Q: What does r2SCAN, harmonic give for Zr2Si (No. 140)?
A: The r2SCAN ratio of the top to the bottom of the first phonon gap (1 if gapless) is 1.21, the zero-point energy (r2SCAN) is 39.4 meV/atom and the r²SCAN-calculated S_vib at 298 K is 81.9 J/(mol K).

Task: estimate the PBEsol result for YZr3B8 (No. 191).
Answer: directionally averaged linear coefficient of thermal expansion (CTE) at 300 K 5.034 ppm/K, Grüneisen constant γ at 300 K 1.327, heat capacity at constant pressure (300 K) 198.5 J/(mol K) and standard entropy at 298.15 K 148.7 J/(mol K)

Task: estimate the a learned potential, harmonic, at constant volume, on a structure that the potential relaxed and DFT didn't result for PtSnSe (No. 31) (element: Sn).
Answer: harmonic vibrational heat capacity at T = 298 K using a machine-learning force field (MLFF) 71.1 J/(mol K)

Task: estimate the PBEsol result for rock-salt ScBi.
Answer: directionally averaged linear coefficient of thermal expansion (CTE) at 300 K 12.21 ppm/K, Grüneisen constant γ at 300 K 1.562, heat capacity at constant pressure (300 K) 49.12 J/(mol K) and standard entropy at 298.15 K 81.22 J/(mol K)

Q: What does PET-OMAD-S (machine-learned potential) give for rock-salt ZrN (No. 225)?
A: The directionally averaged linear coefficient of thermal expansion (CTE) at 300 K is 6.695 ppm/K, the Grüneisen constant γ at 300 K is 1.747, the heat capacity at constant pressure (300 K) is 39.56 J/(mol K) and the standard entropy at 298.15 K is 38.12 J/(mol K).
Measurements on it find a linear thermal expansion coefficient of 7 10⁻⁶/K (ceramic), a heat capacity of 39.6 J/(mol K) (rock salt) and a standard entropy of 9.2 cal/(mol K) (298 K).

Q: What does PBEsol, quasi-harmonic to first order, at constant pressure give for Sr2TiNbO6 (No. 87)?
A: The isobaric heat capacity C_p at 300 K (PBEsol) is 207 J/(mol K).

Q: What does PET-OMAD-S (machine-learned potential) give for AlB2-type YB2 (pressurized to 12 GPa)?
A: The lowest q = 0 optical phonon frequency ν_opt (minus sign if imaginary) is 375.2 cm-1, the directionally averaged linear coefficient of thermal expansion (CTE) at 300 K is 6.984 ppm/K, the in-plane (⊥ c) coefficient of linear thermal expansion at 300 K is 3.913 ppm/K, the c-axis coefficient of thermal expansion (CTE) at 300 K is 13.13 ppm/K, the Grüneisen constant γ at 300 K is 1.595 and the heat capacity at constant pressure (300 K) is 51.72 J/(mol K).
In the lab, YB2 (P6/mmm) at ambient pressure shows a linear thermal expansion coefficient of 9.4 10⁻⁶/K (in the basal plane, 300 to 900 K) and a linear thermal expansion coefficient of 8.5 10⁻⁶/K (along c, 300 to 900 K).

Task: estimate the PBEsol result for ZnSe (No. 36).
Answer: directionally averaged linear coefficient of thermal expansion (CTE) at 300 K 6.816 ppm/K, Grüneisen constant γ at 300 K 0.758, heat capacity at constant pressure (300 K) 47.52 J/(mol K) and standard entropy at 298.15 K 72.94 J/(mol K)
Measurements on ZnSe (F-43m) find a Grüneisen parameter of 0.75 (high-temperature value, thermal expansion) and a heat capacity of 48 J/(mol K) (polycrystal, 298 K). Measurements on ZnSe (cubic, F-43m) find a standard entropy of 71.1 J/(mol K) (298 K). Measurements on ZnSe (zincblende, F-43m) find a linear thermal expansion coefficient of 7.6 10⁻⁶/K.

Task: estimate the PBEsol result for TlBiS2 (R-3m) (at 2 GPa).
Answer: lowest q = 0 optical phonon frequency ν_opt (minus sign if imaginary) 49.11 cm-1, directionally averaged linear coefficient of thermal expansion (CTE) at 300 K 14.50 ppm/K, Grüneisen constant γ at 300 K 1.559, heat capacity at constant pressure (300 K) 97.92 J/(mol K) and standard entropy at 298.15 K 172.88 J/(mol K)

Task: estimate the PET-OMAD-S (machine-learned potential) result for diamond-cubic Ge (Fd-3m).
Answer: directionally averaged linear coefficient of thermal expansion (CTE) at 300 K 5.425 ppm/K, Grüneisen constant γ at 300 K 0.611, heat capacity at constant pressure (300 K) 23.24 J/(mol K) and standard entropy at 298.15 K 32.95 J/(mol K)
In experiments on it, the linear thermal expansion coefficient is 6.1 10⁻⁶/K (273 to 373 K), the Grüneisen parameter is 0.785 (295 K, from compiled thermal expansion), the heat capacity is 23.4 J/(mol K) (293 K, listed as c_v) and the standard entropy is 31.09 J/(mol K) (298.15 K, evaluated compilation).

Task: estimate the a learned potential, harmonic, at constant volume, on a structure that the potential relaxed and DFT didn't result for Li2CdSiS4 (No. 31).
Answer: harmonic vibrational heat capacity at T = 298 K using a machine-learning force field (MLFF) 167.2 J/(mol K)

Task: estimate the PBEsol, quasi-harmonic to first order, at constant pressure, with the electrons' part, if any result for PaRu2P2 (P-3m1).
Answer: isobaric heat capacity C_p at 300 K (PBEsol) 115.0 J/(mol K)